At the r2SCAN level, Si₃(BO₃)N₃ (P6₃/m) shows an atomic volume of 11.0 Å^3/atom.

At the r2SCAN level, Zr2Se2S (C2/m) shows an atomic volume of 22.2 Å^3/atom.

At the r2SCAN level, Ti2Ta3Al2C3 (R-3m) shows an atomic volume of 13.5 Å^3/atom.

According to PBE, rhombohedral Bi (R-3m) (P = 2 GPa) has an atomic volume of 34.6 Å^3/atom. When Bi (R-3m) at ambient pressure is measured, the volume is 35.38 Å³/atom (diffraction).

According to MACE-MPA-0 (machine-learned potential), the lead titanium sulfide PbTiS₃ (P4mm) has an atomic volume of 24.8 Å^3/atom.

According to r2SCAN, the Ta-W-Os compound Ta₂WOs (P4/mmm) has an atomic volume of 16.4 Å^3/atom.

At the PET-OMAD-S (machine-learned potential) level, the cesium lithium fluoride Cs₃LiF₄ (Pm-3m) shows an atomic volume of 23.8 Å^3/atom.

At the r2SCAN level, Na3CoFeO5 (C2) shows an atomic volume of 13.5 Å^3/atom.

According to PBEsol, rock-salt CaTe (Fm-3m) has an atomic volume of 31.1 Å^3/atom. Measurements on CaTe (Fm-3m) find a volume of 31.93 Å³/atom (diffraction).

At the LDA level, InAl2P2As (I-4m2) shows an atomic volume of 22.2 Å^3/atom.

According to r2SCAN+rVV10, P₂O₅ (Cm) has an atomic volume of 11.4 Å^3/atom. In experiments on P2O5 (Pnma), the volume is 11.69 Å³/atom (diffraction).

At the r2SCAN+rVV10 level, BaBiTeS2 (P21/c) shows an atomic volume of 30.5 Å^3/atom.

According to r2SCAN, the magnesium scandium ruthenium oxide Mg₂ScRuO₆ (C2) has an atomic volume of 10.8 Å^3/atom.

At the r2SCAN level, Ba₃(BO₃)P (P6₃/mmc) shows an atomic volume of 22.4 Å^3/atom. When it is measured, the volume is 22.13 Å³/atom (diffraction).

According to r2SCAN+rVV10, Ba2YPaO6 (Fm-3m) has an atomic volume of 16.9 Å^3/atom.

According to r2SCAN+rVV10, Pd₂I₅Br (P-1) has an atomic volume of 30.8 Å^3/atom.

At the PBEsol level, rhombohedral LaAlO₃ shows an atomic volume of 10.8 Å^3/atom. When it is measured, the volume is 10.85 Å³/atom (diffraction).

At the r2SCAN+rVV10 level, KLa₃P₂S₂ (R-3m) shows an atomic volume of 28.2 Å^3/atom.

At the r2SCAN+rVV10 level, the barium iridium arsenide BaIr₂As₂ (I4/mmm) shows an atomic volume of 21.2 Å^3/atom.

At the r2SCAN level, Cs3W2Mo4As6 (I4/mmm) shows an atomic volume of 24.4 Å^3/atom.

At the r2SCAN level, the lithium aluminum hydride Li₂Al₅H (I4mm) shows an atomic volume of 14.7 Å^3/atom.

According to r2SCAN+rVV10, the titanium tin sulfide TiSnS₃ (Pnma) has an atomic volume of 22.6 Å^3/atom.

According to r2SCAN, the Pd-Ag-Sn compound Pd₂AgSn (P-6m2) has an atomic volume of 19.5 Å^3/atom.

At the PBEsol level, the Li-Zn-Al compound LiZnAl₆ (Fm-3m) shows an atomic volume of 15.9 Å^3/atom.

According to r2SCAN, SnHfO4 (Cmmm) has an atomic volume of 12.3 Å^3/atom.

According to r2SCAN+U, NiMnFe₃VO₈ (P-1) has an atomic volume of 10.6 Å^3/atom.

According to r2SCAN+SOC, the tantalum molybdenum nitride TaMo₃N₄ (P-6m2) has an atomic volume of 10.2 Å^3/atom.

According to r2SCAN, LiMgSCl (P4/mmm) has an atomic volume of 17.2 Å^3/atom.

At the r2SCAN level, Heusler PrCu₂In shows an atomic volume of 19.5 Å^3/atom. Measurements on it find a volume of 19.40 Å³/atom (diffraction).

According to PET-OMat-S (machine-learned potential), body-centered cubic V (P = 4 GPa) has an atomic volume of 13.1 Å^3/atom. Experimentally, V (Im-3m) at ambient pressure has a volume of 13.86 Å³/atom (diffraction).

According to r2SCAN+rVV10, Ra₃IBr₅ (Amm2) has an atomic volume of 37.0 Å^3/atom.

According to LDA, Al2AsSb (P-4m2) (-2.4% uniaxial strain along [001]) has an atomic volume of 25.1 Å^3/atom.